First-principles data

r²SCAN+rVV10 shifted to the HSE06 gap gives monoclinic Cs₂Li₂PbBr₆ (#12) a refractive index at long wavelengths of 1.79, an electronic permittivity of 3.21, a refractive index at 589 nm of 1.84, a birefringence at long wavelengths of 0.039, a birefringence at 589 nm of 0.046 and a Abbe number of 23.
r2SCAN meta-GGA predicts that rhombohedral NaBa₃RhO₆ (#167) has a density of 6.00 g/cm³.
r2SCAN meta-GGA gives orthorhombic Co₅NiAl₆ (#65) a shear modulus of 121 GPa, a Young's modulus of 296 GPa, a Poisson ratio of 0.22, a density of 6.20 g/cm³, a hydrostatic bulk modulus of 177 GPa and a universal anisotropy index of 0.48.
r²SCAN + SOC predicts that electrons in the conduction band of monoclinic As₂Se₂S (#12) (remark: The undoped crystal's own electrons and holes change the coefficient by 10 μV/K or more up to 10¹⁸ per cm³ at 900 K, and the second set's often at heavier doping and lower temperature too. Those values hang on the gap, and on giving electrons and holes the same relaxation time. r2SCAN usually makes a gap too narrow. HSE06 gives these bands a gap of 1.18 eV) has a Seebeck coefficient at 900 K (doping 1e+18 per cm³) of -483 μV/K, a Seebeck coefficient at 900 K (doping 1e+19 per cm³) of -371 μV/K, a Seebeck coefficient at 900 K (doping 1e+20 per cm³) of -193 μV/K and a Seebeck coefficient at 900 K (doping 1e+21 per cm³) of -79 μV/K.
r²SCAN+rVV10 predicts that F-43m InAs(110) on F-43m TiPtGe(110), fit 2 has a work of separation of 1.91 J/m², a shortest distance across of 2.56 Å and an interface dipole of 0.0308 eV.
mTASK predicts that B_{Fe}⁰ in calcite-type iron borate (40-atom cell) has a net spin moment of the cell of 5 μB and a largest spin moment on one atom of 4.318 μB.
the bands' velocities (r²SCAN, with PBEsol's spin-orbit correction) gives orthorhombic LuNiSi₃ (#65) (spin-orbit: if heavy) a plasma energy in r2SCAN, with any correction for spin-orbit coupling of 4.39 eV.
r2SCAN meta-GGA predicts that orthorhombic LaSc₅In₆ (#71) has a nearest neighbours (Sc–In) of 3.03 Å and a nearest neighbours (La–In) of 3.25 Å.
sX-LDA gives Cd3Be5S4Se4 (P3m1) (at 4 GPa) a computed smallest direct gap of 1.274 eV.
r2SCAN meta-GGA predicts that tetragonal Y₂Pd₃AuSi₄ (#115) has a unscreened plasma energy of free electrons of 5.27 eV, a least unscreened plasma energy over polarisations of 4.65 eV, a lowest plasmon of 15.52 eV, a plasmonic quality −ε1/ε2 at 633 nm of 0.28, a sunlight absorbed by an opaque piece of 41 % and a daylight through a 10 nm film of 39 %.
r²SCAN shifted to the HSE06 gap + SOC gives tetragonal Cs₂PbBrCl₃ (#107) a refractive index at long wavelengths of 1.84, an electronic permittivity of 3.39, a refractive index at 589 nm of 1.98, a birefringence at long wavelengths of 0.028, a birefringence at 589 nm of 0.120 and an onset of direct absorption at 1 per μm of 2.35 eV.
r2SCAN meta-GGA gives Ba2IrPdGa6 (R-3m) a field gradient Vzz (Ba) of -9.45 ×10²¹ V/m², a field gradient's asymmetry (Ba) of 0.00, a quadrupole coupling size (Ba) of 53.9 MHz, a highest NQR line (Ba) of 27.0 MHz, a field gradient Vzz (Pd) of 4.26 ×10²¹ V/m² and a field gradient's asymmetry (Pd) of 0.00.
r²SCAN+rVV10 gives monoclinic Ba₂GeAsN (#11) a volume of 26.4 Å³ per atom.
HSE06 hybrid DFT gives WC-type molybdenum phosphide (+2% biaxial strain in the (11-20) plane) a volume of 14.5 Å³ per atom. In the lab, unstrained MoP (P-6m2) shows a volume of 14.35 Å³/atom (diffraction).
r²SCAN + SOC predicts that orthorhombic palladium phosphide sulfide (#60) (remark: The undoped crystal's own electrons and holes change the coefficient by 10 μV/K or more up to 10¹⁹ per cm³ at 900 K, and the second set's often at heavier doping and lower temperature too. Those values, of which some even have their sign reversed, hang on the gap, and on giving electrons and holes the same relaxation time. r2SCAN usually makes a gap too narrow. HSE06 gives these bands a gap of 1.80 eV) has a undoped Seebeck coefficient (a, 600 K) of 794 μV/K, a undoped Seebeck coefficient (a, 900 K) of 578 μV/K, a undoped Seebeck coefficient (b, 600 K) of -682 μV/K, a undoped Seebeck coefficient (b, 900 K) of -480 μV/K, a undoped Seebeck coefficient (c, 600 K) of -755 μV/K and a undoped Seebeck coefficient (c, 900 K) of -509 μV/K.
r2SCAN meta-GGA predicts that YScCuIn (F-43m) has an interband ε2 (3 eV) of 13 and an interband ε2 (5 eV) of 8.7.